DFT results

Compound & Symmetry & Case & Functional & Result & observed \\
\hline
Y$_{6}$BiSb$_{2}$Te$_{3}$ & C2/m & - & r2SCAN+rVV10 & field gradient Vzz (Bi) 3.22 ×10²¹ V/m²; field gradient's asymmetry (Bi) 0.42; quadrupole coupling size (Bi) 32.8 MHz; highest NQR line (Bi) 5.39 MHz; field gradient Vzz (Sb) 1.50 ×10²¹ V/m²; field gradient's asymmetry (Sb) 0.01 & - \\
monoclinic AgO & - & - & r²SCAN & mean phonon frequency 272 cm-1; Debye temperature of the mean phonon frequency 522 K; widest phonon gap 0 cm-1; zero point energy 50.6 meV/atom; isochoric specific heat at 298 K 0.336 J/(g K) & - \\
SrPdAl$_{5}$ & P4/mmm & - & r²SCAN & states at the Fermi level 0.26 per eV per atom & - \\
Ca$_{4}$IrSn & C2/c & - & r²SCAN & field gradient Vzz (Sn) 15.6 ×10²¹ V/m²; field gradient's asymmetry (Sn) 0.04 & - \\
Tl$_{3}$SbCl$_{6}$ & P2$_{1}$/c & - & r2SCAN+rVV10 & formation energy -1.16 eV per atom & - \\
orthorhombic GeS & - & - & r2SCAN and r2SCAN+rVV10 & electronic permittivity 10.6; ionic permittivity 7.33; refractive index 3.26; birefringence 0.127; reflectance below the gap 0.282; electronic polarisability 7.67 Å³ per formula unit & electronic permittivity 14.8 (along c), refractive index 3.5 (single crystal, 298 K, zero-frequency limit, electronic part only) \\
Sc$_{6}$FeGe$_{2}$ & P$\bar{6}$2m & - & r²SCAN & elastic constant (C11) 147 GPa; elastic constant (C12) 41.9 GPa; elastic constant (C13) 57.2 GPa; elastic constant (C33) 111 GPa; elastic constant (C44) 65.7 GPa & - \\
Hf$_{2}$GaC (10$\bar{1}$1) surface & P6$_{3}$/mmc & top layer half a layer of C, then Ga & r²SCAN & tensile surface stress averaged over directions 0.8 N/m & - \\
InSe$_{3}$ & P1 & - & r²SCAN & shear modulus 7 GPa; Young's modulus 18 GPa & - \\
CoTiW$_{2}$S$_{6}$ & Cmcm & - & r2SCAN+rVV10 & density 6.78 g/cm³; cohesive energy 5.47 eV/atom; states at Fermi level 0.156 per eV per atom & - \\
NiPd$_{2}$Sn$_{8}$ & P$\bar{1}$ & - & r²SCAN & states at Fermi level with spin-orbit coupling 0.48 per eV per atom & - \\
La$_{2}$Cu$_{3}$ZnSn$_{4}$ & P$\bar{4}$m2 & biaxial ε$_{∥}$ = +1.5%, (001) plane & PET-OMat-S (machine-learned potential) & volume 22.4 Å³ per atom & - \\